Compound & Space group & Case & measured & Theory & Remark & Result \\
\hline
WMo$_2$Ni$_2$ & I4mm, #107 & uniaxial strain ∥ [001]: -2.4% & - & DFT (PBEsol) & - & atomic volume 13.3 Å^3/atom \\
HfZrGa2 & I41md & - & - & DFT (r2SCAN) & - & DOS(E$_F$) (with SOC) 0.43 per eV per atom \\
YZnGa & P6$_3$/mmc, #194 & (10$\bar{1}$0) facet, ZnGa termination above 2 Y & - & DFT (r2SCAN) & - & direction-averaged surface stress (tensile positive) 2.2 N/m \\
wurtzite AlN & P6$_3$mc, #186 & B$_\text{Al}$–B$_\text{Al}$ complex & - & hybrid DFT (HSE06) & - & metastable trap level E$_t$ − E$_v$ (0/-1) 5.52 eV; metastable trap depth E$_c$ − E$_t$ (0/-1) 0.08 eV \\
Ba$_3$ZnO & Pm$\bar{3}$m, #221 & - & - & r2SCAN, with independent particles & - & k$_{film}$(193 nm) 0.68; real part of the film's complex refractive index at 193 nm 1.02 \\
LiTlI$_4$ & I$\bar{4}$, #82 & - & - & hybrid DFT (HSE06) & - & theoretical direct gap E$_g$^dir 2.14 eV; bandgap calculated with spin–orbit coupling (SOC) 1.79 eV; theoretical lowest direct bandgap including spin-orbit interaction 1.83 eV \\
Mg$_3$Ir & P6$_3$/mmc, #194 & - & - & DFT (r2SCAN) & - & λ at the reflectance dip 660 nm; minimum reflectance of the dip 54 % \\
SrBi$_2$O$_6$ & P6$_3$/mcm, #193 & - & - & DFT (r2SCAN) & - & Sr-projected mean phonon frequency 120 cm^-1; Bi-projected mean phonon frequency 153 cm^-1; O-projected mean phonon frequency 400 cm^-1 \\
cubic BaNbO$_3$ & - & - & volume = 13.18 Å³/atom (diffraction) & hybrid DFT (HSE06) & - & atomic volume 13.6 Å^3/atom \\
CaPdSn$_3$ & I4mm, #107 & - & - & DFT (r2SCAN) & - & nearest-neighbour bond length d(Pd–Sn) 2.58 Å; nearest-neighbour bond length d(Ca–Sn) 3.49 Å \\
LaAg$_3$ & P6$_3$/mmc, #194 & - & - & DFT (r2SCAN) & - & reflectivity at 450 nm 52 %; reflectivity at 550 nm 58 %; reflectivity at 633 nm 70 %; reflectivity at 650 nm 71 % \\
Zr$_3$Ir$_2$PtZn$_3$ & P$\bar{6}$2m, #189 & - & - & DFT (r2SCAN) & - & average net Bader charge per Zr atom 1.71 e; average net Bader charge per Ir atom -1.94 e; average net Bader charge per Pt atom -1.46 e; average net Bader charge per Zn atom 0.07 e \\
non-crystalline Ge$_{50}$Te$_{30}$Sb$_{15}$Sn$_5$ & - & - & - & r2SCAN+rVV10 & a learned potential made the glass & harmonic phonon specific heat at 500 K 0.249 J g⁻¹ K⁻¹; harmonic phonon specific heat at 600 K 0.250 J g⁻¹ K⁻¹ \\
Ru3Rh2Co2 & R-3m & - & - & DFT (PBEsol) & - & lattice parameter along the a axis 2.633 Å; unit cell dimension c 44.42 Å; theoretical density 11.71 g/cm³; average nearest-neighbor distance 2.567 Å \\
Cu$_3$Mn(SeO$_3$)$_4$ & P$\bar{1}$, #2 & - & - & r2SCAN+U & - & on-site magnetic moment m_Mn 4.10 μB \\
CaLaNiFeO6 & Pc & at 300 K & - & r2SCAN+U & - & cutoff frequency for 50% of the phonon heat transport in 100 nm grains 70 cm^-1; cutoff frequency for 90% of the phonon heat transport in 100 nm grains 377 cm^-1 \\
Fe$_{13}$Ti$_7$O$_{30}$ & P1, #1 & - & - & r2SCAN+U & - & energy above the ground-state hull 28 meV atom⁻¹; theoretical density 4.90 g/cm³ \\
B2 LuMg & Pm$\bar{3}$m, #221 & - & - & DFT (r2SCAN) & - & 11 component of the elastic stiffness tensor in Voigt notation 63.8 GPa; 12 component of the elastic stiffness tensor in Voigt notation 39.7 GPa; 44 component of the elastic stiffness tensor in Voigt notation 53.6 GPa \\
YHf$_2$Zn$_6$ & P6/mmm, #191 & - & - & DFT (r2SCAN) & - & ħω_p 4.30 eV; Fermi velocity v$_F$ (rms) 5.35 ×10⁵ m/s; ρλ 14.7 ×10⁻¹⁶ Ω m²; smallest principal plasma frequency 3.81 eV; largest principal plasma frequency 5.14 eV; electrical resistivity times electron mean free path (ρ·λ) for transport along the best axis 10.3 ×10⁻¹⁶ Ω m² \\
ZrTiTa$_2$Hf$_4$Ge$_4$ & Pmm2, #25 & - & - & MACE-MPA-0 (machine-learned potential) & without LO-TO splitting & ω$_{max}$(Γ) 226 cm^-1 \\
SrZnOS & Cmc2$_1$, #36 & T = 300 K & - & DFT (r2SCAN) & - & median mean free path (MFP) of heat-conducting phonons 29 nm; thermal-conductivity-weighted median phonon group velocity 2.3 km s⁻¹; median phonon lifetime (heat-carrying modes) 11 ps \\
C$_6$H$_8$CdCl$_2$N$_2$ & P2$_1$/m, #11 & - & - & r2SCAN+rVV10 & - & vibrational free energy at 50 K 201 meV atom⁻¹; vibrational free energy at 100 K 199 meV atom⁻¹; vibrational free energy at 200 K 191 meV atom⁻¹; vibrational free energy at 298 K 180 meV atom⁻¹; vibrational free energy at 600 K 124 meV atom⁻¹; vibrational free energy at 1000 K 10 meV atom⁻¹ \\
CeTeCl & P4/nmm, #129 & T = 300 K & - & r2SCAN+rVV10 & - & phonon thermal conductivity along the a axis 4.3 W/(m K); κ$_{lat}$ (b axis) 4.3 W/(m K); lattice thermal conductivity along [001] 3.2 W/(m K) \\
Ba3SrMg2Si4O14 & Cm & - & - & DFT (r2SCAN) & - & largest linear electro-optic coefficient 0.58 pm/V; largest product of the cubed refractive index and the Pockels coefficient 2.71 pm/V; maximum n³r/ε with ε along the applied field 0.34 pm/V \\
Ba$_2$PdBi$_6$ & P$\bar{3}$m1, #164 & - & - & r2SCAN+rVV10 & - & C$_{abs}$/V of a small sphere in water (400–700 nm) 19 μm²/μm³; C$_{abs}$/V of a small sphere in water (700–1350 nm) 4.1 μm²/μm³ \\
LiCaBi & Pnma, #62 & T = 600 K & - & r2SCAN+rVV10 & - & median mean free path (MFP) of heat-conducting phonons 21 nm; thermal-conductivity-weighted median phonon group velocity 1.8 km s⁻¹; median phonon lifetime (heat-carrying modes) 11 ps \\
KAtF$_2$ & R$\bar{3}$m, #166 & - & - & DFT (r2SCAN) & - & non-SOC r2SCAN band gap 1.49 eV \\
ABW-type CsAlSiO$_4$ & - & - & - & DFT (r2SCAN) & signs depend on the cell's orientation & piezoelectric coefficient e15 -0.14 C/m²; piezoelectric coefficient e24 -0.08 C/m²; piezoelectric coefficient e31 0.03 C/m²; piezoelectric coefficient e32 -0.36 C/m²; piezoelectric coefficient e33 -0.07 C/m² \\
YF$_3$ & P6$_3$/m, #176 & Ti$_\text{Y}$ & - & r2SCAN with HSE06 band edges & further charges may be stable & trap level E$_t$ − E$_v$ (+1/0) 4.83 eV; trap depth E$_c$ − E$_t$ (+1/0) 5.61 eV; trap level E$_t$ − E$_v$ (0/-1) 7.09 eV; trap depth E$_c$ − E$_t$ (0/-1) 3.34 eV \\
As- or P-site C at the In$_{0.5}$Ga$_{0.5}$As-on-InP(001) interface & - & areal density 1.43 × 10¹⁴ cm⁻² & - & DFT (r2SCAN) & - & energy to transfer the dopant from the InP interior to the interface -0.22 eV; energy to transfer the dopant from the In$_{0.5}$Ga$_{0.5}$As interior to the interface 0.08 eV; site-energy difference ΔE (In$_{0.5}$Ga$_{0.5}$As interior − InP interior) -0.30 eV \\
CeInOSe2 & P4/nmm & - & - & DFT (r2SCAN) & - & DOS(E$_F$) 0.62 per eV per atom \\
ZrNb$_2$C$_2$ & R$\bar{3}$m, #166 & spin-orbit: if heavy & - & phonons alone in r2SCAN, at 300 K & - & phonon-limited electrical resistivity at 300 K (r2SCAN, including any spin-orbit correction) 18.14 μΩ·cm; r2SCAN electron mean free path at 300 K, including any spin-orbit correction 12.9 nm \\